Q: What does PET-OMAD-S (machine-learned potential) give for nickel disilicide (NiSi₂) [Fm3̄m] (+4.5% shear strain between [001] and [110]) (remark: without LO-TO splitting)?
A: The maximum zone-center phonon frequency (no LO-TO splitting) is 335 1/cm.

Q: What does r2SCAN meta-GGA give for Na₂La₃O(BO₃)₃ [Cm]?
A: The crystal density is 4.33 g/cm³, the energy relative to the most stable decomposition products is 63 meV per atom and the cohesive energy per atom is 6.41 eV/atom.

Task: estimate the DFT-LDA result for ScAg₄ [I4/m].
Answer: atomic volume 16.5 Å³ per atom
Experiment gives it a volume of 17.58 Å³/atom (diffraction).

Q: What does r²SCAN+rVV10 give for KLiBeF4 [R3]?
A: The formation enthalpy is -3.33 eV/atom.

Q: What does PET-MAD-S 1.6 (machine-learned potential) give for AuCu3-type YSn₃?
A: The arithmetic mean of the Voigt and Reuss shear moduli is 9.87 GPa, the VRH-averaged elastic modulus E is 27.95 GPa, the stiffness matrix element C11 is 59.83 GPa, the stiffness matrix element C12 is 53.81 GPa, the stiffness matrix element C44 is 20.59 GPa and the Hill-averaged Poisson ratio is 0.416.

Task: estimate the r²SCAN+U result for CaCo₂O₄ [Pmmn].
Answer: crystal density 4.93 g/cm³ and energy relative to the most stable decomposition products -36 meV per atom

Task: estimate the a learned potential, harmonic, on a structure that the potential relaxed and DFT didn't result for PbF₃ [R3̄].
Answer: frequency of the softest zone-centre optic mode with a machine-learning interatomic potential (negative when imaginary) -48 1/cm, highest Γ-point phonon frequency without LO-TO splitting (machine-learning potential) 557 1/cm, MLIP-predicted frequency of the softest cell-doubling mode (negative for an unstable mode) -37 1/cm, wavenumber of the largest imaginary mode from a machine-learned force field (written as negative, 0 if absent) -48 1/cm and upper limit of the phonon spectrum predicted by an ML potential 566 1/cm

Task: estimate the DFT (PBEsol) result for rock-salt SrSe [Fm-3m].
Answer: mean high-frequency relative permittivity 5.413, directionally averaged long-wavelength refractive index 2.327 and Δn (n_e − n_o) 0.000
When it is measured, the electronic permittivity is 4.8 (rock-salt) and the refractive index is 2.22 (at 589 nm).

Task: estimate the DFT (PBEsol) result for fluorite-type platinum dialuminide.
Answer: 300 K electron mean free path 13.45 nm

Task: estimate the r²SCANh result for NaLiZnS2 [P3m1].
Answer: magnetic moment per atom 0.00 μB/atom

Task: estimate the r2SCAN meta-GGA result for Na₃BeF₅ [P4/nmm].
Answer: formation enthalpy -3.18 eV/atom

Q: What does r2SCAN meta-GGA give for AuCrTe2 [R-3m]?
A: The μ_0M (r2SCAN) is 0.00 T.